DFT results

| Compound | Space group | Method | Result | lab value |
|---|---|---|---|---|
| KCu4S3 | P4/mmm | r2SCAN meta-GGA | a-axis resistivity at 300 K 57 μΩ cm; resistivity parallel to c at 300 K 310 μΩ cm | resistivity = 120 μΩ cm (single crystal, in the basal plane, 295 K, dc four-probe), resistivity = 250 μΩ cm (298 K) |
| YHf2N3 (yttrium hafnium nitride) | P-3m1 | PBEsol + SOC | a-axis resistivity at 300 K 13 μΩ cm; resistivity parallel to c at 300 K 13 μΩ cm | - |
| Mn2Fe3Ga3 intermetallic | Pmmm | DFT (PBEsol) | a-axis resistivity at 300 K 27 μΩ cm; b-axis resistivity at 300 K 26 μΩ cm; resistivity parallel to c at 300 K 69 μΩ cm | - |
| Ta2Si (tantalum silicide) | I4/mcm | PBEsol + SOC | a-axis resistivity at 300 K 48 μΩ cm; resistivity parallel to c at 300 K 31 μΩ cm | resistivity = 124 μΩ cm (C16), resistivity = 124 μΩ cm (293 K) |
| Ca2PtGe3 (calcium platinum germanide) | P6/mmm | r2SCAN meta-GGA | a-axis resistivity at 300 K 36 μΩ cm; resistivity parallel to c at 300 K 29 μΩ cm | - |
| Sr3Fe2O7 (strontium iron oxide) | I4/mmm | DFT (PBEsol) | a-axis resistivity at 300 K 30 μΩ cm; resistivity parallel to c at 300 K 5300 μΩ cm | - |
| YNiAl3 intermetallic | Pnma | r2SCAN meta-GGA | a-axis resistivity at 300 K 36 μΩ cm; b-axis resistivity at 300 K 12 μΩ cm; resistivity parallel to c at 300 K 50 μΩ cm | - |
| MoSi2-type Zr2Cu | - | r2SCAN meta-GGA | a-axis resistivity at 300 K 32 μΩ cm; resistivity parallel to c at 300 K 42 μΩ cm | - |
| TaNbC2 | P4/mmm | PBEsol + SOC | a-axis resistivity at 300 K 17 μΩ cm; resistivity parallel to c at 300 K 16 μΩ cm | - |
| CaIr2Si2 (calcium iridium silicide) | I4/mmm | r2SCAN meta-GGA | a-axis resistivity at 300 K 13 μΩ cm; resistivity parallel to c at 300 K 8.8 μΩ cm | - |
| Y2CuAuAl6 intermetallic | P4mm | r2SCAN meta-GGA | a-axis resistivity at 300 K 13 μΩ cm; resistivity parallel to c at 300 K 27 μΩ cm | - |
| SrRh2Ge2 (strontium rhodium germanide) | I4/mmm | r2SCAN meta-GGA | a-axis resistivity at 300 K 20 μΩ cm; resistivity parallel to c at 300 K 10 μΩ cm | - |
| Zr3Ni4Ge4 (zirconium nickel germanide) | Immm | r2SCAN meta-GGA | a-axis resistivity at 300 K 28 μΩ cm; b-axis resistivity at 300 K 38 μΩ cm; resistivity parallel to c at 300 K 210 μΩ cm | - |
| In5Bi3 | I4/mcm | PBEsol + SOC | a-axis resistivity at 300 K 140 μΩ cm; resistivity parallel to c at 300 K 240 μΩ cm | - |
| Y3Mg3RhCuZn | P-6 | r2SCAN meta-GGA | a-axis resistivity at 300 K 67 μΩ cm; resistivity parallel to c at 300 K 28 μΩ cm | - |
| HfCo2Si2 (hafnium cobalt silicide) | I4/mmm | PBEsol + SOC | a-axis resistivity at 300 K 19 μΩ cm; resistivity parallel to c at 300 K 7.9 μΩ cm | - |
| Fe4Pt intermetallic | I4/m | DFT (PBEsol) | a-axis resistivity at 300 K 4.5 μΩ cm; resistivity parallel to c at 300 K 3.8 μΩ cm | - |
| β1-NiZn | P4/mmm | r2SCAN meta-GGA | a-axis resistivity at 300 K 5.0 μΩ cm; resistivity parallel to c at 300 K 2.5 μΩ cm | - |
| LaRu2As2 | I4/mmm | r2SCAN meta-GGA | a-axis resistivity at 300 K 170 μΩ cm; resistivity parallel to c at 300 K 44 μΩ cm | - |
| Ni3Pt intermetallic | I4/mmm | DFT (PBEsol) | a-axis resistivity at 300 K 4.5 μΩ cm; resistivity parallel to c at 300 K 5.6 μΩ cm | - |
| CrB-type MnB | - | DFT (PBEsol) | a-axis resistivity at 300 K 19 μΩ cm; b-axis resistivity at 300 K 17 μΩ cm; resistivity parallel to c at 300 K 22 μΩ cm | MnB (Pnma): resistivity = 57 μΩ cm (293 K) |